{"formula": "SrAg(SO4)2", "sg": "P-1", "xc": "r²SCAN", "bulk/shear modulus ratio": 2.29, "v_l [km s⁻¹]": 4.59, "speed of sound (transverse waves) [km s⁻¹]": 2.41, "Debye sound velocity v_D [km s⁻¹]": 2.69, "Debye temperature [K]": 344, "minimum phonon thermal conductivity [W/(m K)]": 0.96}
{"formula": "CsTiSeS2", "sg": "P-1, No. 2", "xc": "r²SCAN", "theoretical lowest direct bandgap [eV]": 1.159}
{"formula": "Ti3Nb2Ru5", "sg": "P-1, No. 2", "case": "Nb-site Zr (ZrNb), 1/6 substitution", "xc": "GGA-PBEsol", "substitution energy E_sub [eV]": -0.71}
{"formula": "ScZnAlO4", "sg": "R3m, No. 160", "case": "under uniaxial strain of -1.2% in the [0001] direction", "xc": "GGA-PBEsol", "lowest Γ-point phonon frequency excluding acoustic modes (imaginary reported as negative) [1/cm]": 109.1, "direction-averaged lattice contribution to the thermal conductivity at 300 K [W/(m K)]": 16.40, "basal-plane (⊥ c) lattice thermal conductivity at T = 300 K [W/(m K)]": 19.29, "c-axis lattice thermal conductivity at 300 K [W/(m K)]": 10.62, "Tr(κ_L)/3 at 300 K with zero isotopic mass variance [W/(m K)]": 16.69}
{"formula": "CaAu2Ga", "sg": "R-3m", "xc": "r²SCAN", "number of electrons in occupied 5d states per Au atom": 9.7, "mean energy of the filled gold 5d states measured from the Fermi level [eV]": -4.91, "number of electrons in occupied 4s states per Ga atom": 1.5, "mean energy of the filled gallium 4s states measured from the Fermi level [eV]": -6.56, "number of electrons in occupied 4p states per Ga atom": 2.7, "mean energy of the filled gallium 4p states measured from the Fermi level [eV]": -3.24}
{"formula": "CaAlGa3O7", "sg": "P1, No. 1", "case": "under uniaxial strain of +2% in the [010] direction", "xc": "HSE", "maximum distance from O to its first-shell neighbors [Å]": 1.891, "mean transverse strain ε_trans [%]": -0.762}
{"formula": "amorphous WO3", "case": "Ce on W's site, mean over sites", "xc": "HSE", "remark": "this method failed its lab check; a learned potential made the glass", "(0/−) acceptor level above the valence band [eV]": 2.36, "(0/−) acceptor level below the conduction band [eV]": 1.41, "(−/2−) double acceptor level above the valence band [eV]": 1.29, "(−/2−) double acceptor level below the conduction band [eV]": 2.47, "(2−/3−) triple acceptor level above the valence band [eV]": 3.04, "(2−/3−) triple acceptor level below the conduction band [eV]": 0.73}
{"formula": "Tm4Ni13C4", "sg": "Cmmm, No. 65", "xc": "r²SCAN", "modulus of rigidity [GPa]": 74.1, "Young's modulus (Y) [GPa]": 195, "Poisson's ratio": 0.32, "calculated density [g/cm³]": 9.50, "bulk modulus of elasticity [GPa]": 178, "universal anisotropy factor A_U": 0.20}
{"formula": "LaPtO3", "sg": "C2/m, No. 12", "xc": "r²SCAN", "modulus of rigidity [GPa]": 44.1, "Young's modulus (Y) [GPa]": 121, "Poisson's ratio": 0.38, "calculated density [g/cm³]": 9.32, "bulk modulus of elasticity [GPa]": 156, "universal anisotropy factor A_U": 3.6}
{"formula": "Cs2NbAtBr5", "sg": "Fmm2, No. 42", "xc": "HSE", "theoretical VBM–CBM gap [eV]": 1.37}
{"formula": "Sr2CePtO6", "sg": "P21/c, No. 14", "xc": "r2SCAN+U", "calculated density [g/cm³]": 7.13, "E_compound − E_competing phases [meV/atom]": -8}
{"formula": "CsIBr2", "sg": "R-3m", "case": "(10-10) surface, 7.4 Å film", "xc": "HSE", "mean NN distance [Å]": 2.940, "slab thickness between the outermost nuclei [Å]": 6.052, "minimum distance between any two atoms [Å]": 2.598}
{"formula": "cubic strontium oxide (100)/orthorhombic dicalcium stannide (001) junction", "xc": "r2SCAN+rVV10", "ideal work of separation (W_sep) [J/m2]": 0.633, "d_min (film–substrate) [Å]": 2.38, "interface dipole [eV]": -2.21}
{"formula": "LaRh2Ga9", "sg": "P6/mmm", "xc": "r²SCAN", "plasma frequency [eV]": 2.59, "root-mean-square Fermi velocity [×10⁵ m/s]": 3.19, "electrical resistivity times electron MFP [×10⁻¹⁶ Ω m²]": 28.2, "lowest plasma frequency ω_p [eV]": 2.50, "max. plasma freq. [eV]": 2.76, "figure of merit ρλ along the optimal transport axis [×10⁻¹⁶ Ω m²]": 27.3}
{"formula": "cubic calcium(110)/cubic osmium monosilicide (110) junction", "xc": "r2SCAN+rVV10", "remark": "this method failed a lab check: work of separation", "ideal work of separation (W_sep) [J/m2]": 2.77}
{"formula": "Rb2Pt3Se4", "sg": "Fmmm, No. 69", "xc": "r2SCAN+rVV10", "effective hole mass along the crystallographic c axis [m0]": 0.55, "b-axis hole mass m_h,b [m0]": 0.60, "effective mass of holes in the a direction [m0]": 1.7}
{"formula": "CaLaCuS3", "sg": "Pnma, No. 62", "xc": "r2SCAN shifted to the HSE06 gap", "theoretical onset–gap separation (E_onset − E_gap) [eV]": 0.13, "optical absorption edge at 10 μm⁻¹ (direct transitions only) [eV]": 2.95, "coefficient of direct absorption for 589 nm light [per μm]": 0.00, "ideal PCE at 0.5 μm absorber thickness (direct transitions only) [%]": 11.1}
{"formula": "Sc3Ag4Ge2Si2", "sg": "Immm, No. 71", "xc": "r²SCAN", "elastic stiffness C44 [GPa]": 56.9, "elastic stiffness C55 [GPa]": 44.6, "elastic stiffness C66 [GPa]": 71.5}
{"formula": "Zn3(AsO4)2 (zinc arsenate)", "sg": "P21/c, No. 14", "case": "As-site Mo (MoAs), in the growth environment that most promotes this defect", "xc": "r2SCAN with HSE06 band edges", "E_f(q = +1, E_F = E_VBM) [eV]": -2.20, "E_f(q = -1, E_F = E_VBM) [eV]": 5.13}
{"formula": "GaTe (gallium telluride)", "sg": "R3m, No. 160", "xc": "r2SCAN+rVV10", "theoretical VBM–CBM gap [eV]": 0.60, "measured": "GaTe (layered, C2/m): band gap = 1.8 eV (0 K)"}
{"formula": "LaRh2Cu2B", "sg": "Cmm2", "xc": "r²SCAN", "resistivity–mean free path product along the worst axis [×10⁻¹⁶ Ω m²]": 31.0}
{"formula": "HfTiN2", "sg": "I41/amd, No. 141", "xc": "r²SCAN", "plasma frequency ω_p [eV]": 7.3, "root mean square electron velocity on the Fermi surface [×10⁶ m/s]": 0.76, "electronic density of states N(E_F) for both spin directions [per eV per atom]": 0.38, "dimensionless electron–phonon coupling (EPC) strength λ": 0.98, "λ_tr": 1.34, "median phonon energy weighted by α_tr²F(ω)/ω [meV]": 21}
{"formula": "cubic scandium oxide", "sg": "Ia-3, No. 206", "case": "Sc-site Mg neighboring Sc-site Si (MgSc–SiSc)", "xc": "PBE0", "remark": "the host may rearrange around Mg_Sc(+1)", "association energy for Mg_Sc⁺ + Si_Sc⁺ ⇌ (Mg_Sc-Si_Sc)²⁺ (positive if bound) [eV]": 0.82}
{"formula": "RhSn", "sg": "P63/mmc, No. 194", "xc": "r²SCAN", "V/N [Å³ per atom]": 19.0, "measured": "RhSn (P213): volume = 16.92 Å³/atom (diffraction)"}
{"formula": "Sr5LaN4", "sg": "C2/m, No. 12", "xc": "r²SCAN", "distance between the nearest strontium and nitrogen atoms [Å]": 2.51, "distance between the nearest lanthanum and nitrogen atoms [Å]": 2.66}
{"formula": "AuP2", "sg": "Cmmm, No. 65", "xc": "r²SCAN", "unscreened plasma energy of the conduction electrons [eV]": 6.16, "lowest of the three principal unscreened plasma energies [eV]": 4.17, "energy of the lowest-lying plasmon [eV]": 16.77, "−Re(ε)/Im(ε) at a wavelength of 633 nm": 0.14, "α_s (opaque sample) [%]": 46, "T_lum (film thickness 10 nm) [%]": 43}
{"formula": "amorphous zinc indium gallium silicon oxide (In/(Zn+In+Ga+Si) = 0.2, Ga/(Zn+In+Ga+Si) = 0.17, Si/(Zn+In+Ga+Si) = 0.17)", "xc": "r2SCAN+rVV10", "remark": "a learned potential made the glass", "average Z*(Ga) [e]": 2.83, "average Z*(In) [e]": 3.18, "average Z*(O) [e]": -1.94, "average Z*(Si) [e]": 3.16, "average Z*(Zn) [e]": 2.11}
{"formula": "3C-SiC", "sg": "F-43m", "case": "C on Si's site next to N on C's site", "xc": "HSE", "association energy for C_Si⁰ + N_C⁺ ⇌ (C_Si-N_C)⁺ (positive if bound) [eV]": 0.05, "association energy for C_Si⁰ + N_C⁺ + e⁻ ⇌ (C_Si-N_C)⁰ (positive if bound) [eV]": 0.53}
{"formula": "B5PAs3Sb", "sg": "R3m, No. 160", "case": "+1% biaxial strain parallel to (0001)", "xc": "TASK", "theoretical VBM–CBM gap [eV]": 0.83}
{"formula": "Y4GeCBi", "sg": "Cmcm, No. 63", "xc": "r²SCAN", "plasma frequency [eV]": 2.39, "root-mean-square Fermi velocity [×10⁵ m/s]": 3.16, "electrical resistivity times electron MFP [×10⁻¹⁶ Ω m²]": 29.6, "lowest plasma frequency ω_p [eV]": 2.29, "max. plasma freq. [eV]": 2.48, "figure of merit ρλ along the optimal transport axis [×10⁻¹⁶ Ω m²]": 28.4}
{"formula": "Cs2B6H6", "sg": "Fm-3m, No. 225", "xc": "r²SCAN", "STH level depth [eV]": 1.26, "self-trapped hole (STH) binding energy [eV]": 0.54}
{"formula": "TmCuGe (0001)", "sg": "P63/mmc, No. 194", "case": "Tm termination above CuGe", "xc": "r²SCAN", "E_vac − E_F [eV]": 3.15}